Calculated properties

LiZnP (lithium zinc phosphide) in F4̄3m, external pressure of 12 GPa by PBEsol -> lowest optical-branch frequency at the BZ center (negative for an imaginary mode) 290.7 1/cm, mean linear thermal expansivity at room temperature 8.197 ×10⁻⁶ K⁻¹, heat-capacity-weighted average of the mode Grüneisen parameters at room temperature 1.148, C_p at room temperature 61.95 J/(mol K), entropy at 298.15 K 63.36 J/(mol K)
AlBP₂ in P4̄m2 by PET-OMAD-S (machine-learned potential) -> lowest optical-branch frequency at the BZ center (negative for an imaginary mode) 168.3 1/cm, mean linear thermal expansivity at room temperature 4.133 ×10⁻⁶ K⁻¹, basal-plane linear expansion coefficient α_⊥ at room temperature 8.000 ×10⁻⁶ K⁻¹, linear thermal expansion coefficient parallel to the c axis at room temperature -3.600 ×10⁻⁶ K⁻¹, heat-capacity-weighted average of the mode Grüneisen parameters at room temperature 0.693, C_p at room temperature 74.84 J/(mol K)
SnCdSe2 in R-3m by PET-OMAD-S (machine-learned potential) -> lowest optical-branch frequency at the BZ center (negative for an imaginary mode) 71.97 1/cm, mean linear thermal expansivity at room temperature 20.75 ×10⁻⁶ K⁻¹, heat-capacity-weighted average of the mode Grüneisen parameters at room temperature 2.217, C_p at room temperature 101.92 J/(mol K), entropy at 298.15 K 186.20 J/(mol K)
ScYN₂ in R3m by PBEsol -> lowest optical-branch frequency at the BZ center (negative for an imaginary mode) 112.0 1/cm, average ε_∞ 6.822, mean linear thermal expansivity at room temperature 3.857 ×10⁻⁶ K⁻¹, heat-capacity-weighted average of the mode Grüneisen parameters at room temperature 0.745, C_p at room temperature 78.44 J/(mol K), entropy at 298.15 K 76.68 J/(mol K)
anatase titanium(IV) oxide (TiO2) in I4₁/amd by PET-OMAD-S (machine-learned potential) -> lowest optical-branch frequency at the BZ center (negative for an imaginary mode) 124.6 1/cm, mean linear thermal expansivity at room temperature 6.415 ×10⁻⁶ K⁻¹, heat-capacity-weighted average of the mode Grüneisen parameters at room temperature 1.272, C_p at room temperature 56.61 J/(mol K), entropy at 298.15 K 52.50 J/(mol K); vs lab value: linear thermal expansion coefficient = 5.78 10⁻⁶/K (298.15 K, synchrotron powder X-ray diffraction), heat capacity = 55.3 J/(mol K) (anatase, 298.15 K), standard entropy = 50 J/(mol K) (anatase, 298.15 K); TiO2 (phase not stated): Grüneisen parameter = 1.28
In2S3 in R-3c by PBEsol -> lowest optical-branch frequency at the BZ center (negative for an imaginary mode) 61.08 1/cm, mean linear thermal expansivity at room temperature 9.069 ×10⁻⁶ K⁻¹, heat-capacity-weighted average of the mode Grüneisen parameters at room temperature 1.239, C_p at room temperature 116.50 J/(mol K), entropy at 298.15 K 162.75 J/(mol K); vs lab value: In2S3 (I41/amd): heat capacity = 118 J/(mol K) (298.15 K, evaluated compilation), standard entropy = 163.6 J/(mol K) (298.15 K); In2S3 (tetragonal beta, ordered-vacancy defect spinel, I41/amd): linear thermal expansion coefficient = 6.7 10⁻⁶/K (along c, 309 to 704 K, temperature-dependent synchrotron powder XRD)
YNi2Si2 in I4/mmm by PBEsol -> lowest optical-branch frequency at the BZ center (negative for an imaginary mode) 139.8 1/cm, mean linear thermal expansivity at room temperature 9.644 ×10⁻⁶ K⁻¹, heat-capacity-weighted average of the mode Grüneisen parameters at room temperature 1.669, C_p at room temperature 114.40 J/(mol K), entropy at 298.15 K 133.00 J/(mol K)
HgF2 in Fm-3m by PBEsol -> lowest optical-branch frequency at the BZ center (negative for an imaginary mode) 186.8 1/cm, C_p at room temperature 74.04 J/(mol K), entropy at 298.15 K 103.53 J/(mol K)
ordered CdS₀.₅Te₀.₅ in P4̄m2 by PET-OMAD-S (machine-learned potential) -> lowest optical-branch frequency at the BZ center (negative for an imaginary mode) 39.82 1/cm, mean linear thermal expansivity at room temperature 2.892 ×10⁻⁶ K⁻¹, heat-capacity-weighted average of the mode Grüneisen parameters at room temperature 0.308, C_p at room temperature 47.74 J/(mol K), entropy at 298.15 K 85.08 J/(mol K)
Rb₃VO₈ in I4̄2m by PET-OMAD-S (machine-learned potential) -> lowest optical-branch frequency at the BZ center (negative for an imaginary mode) 40.01 1/cm, mean linear thermal expansivity at room temperature 35.42 ×10⁻⁶ K⁻¹, heat-capacity-weighted average of the mode Grüneisen parameters at room temperature 1.636, C_p at room temperature 252.2 J/(mol K), entropy at 298.15 K 330.4 J/(mol K)
ordered AlP₀.₇₅As₀.₂₅ in P4̄m2 by PET-OMAD-S (machine-learned potential) -> lowest optical-branch frequency at the BZ center (negative for an imaginary mode) 89.28 1/cm, mean linear thermal expansivity at room temperature 3.180 ×10⁻⁶ K⁻¹, heat-capacity-weighted average of the mode Grüneisen parameters at room temperature 0.452, C_p at room temperature 42.26 J/(mol K), entropy at 298.15 K 46.38 J/(mol K)
ZrTa₃C₄ in Pmmm by PBEsol -> lowest optical-branch frequency at the BZ center (negative for an imaginary mode) 92.63 1/cm, mean linear thermal expansivity at room temperature 5.471 ×10⁻⁶ K⁻¹, heat-capacity-weighted average of the mode Grüneisen parameters at room temperature 1.912, C_p at room temperature 149.84 J/(mol K), entropy at 298.15 K 156.72 J/(mol K)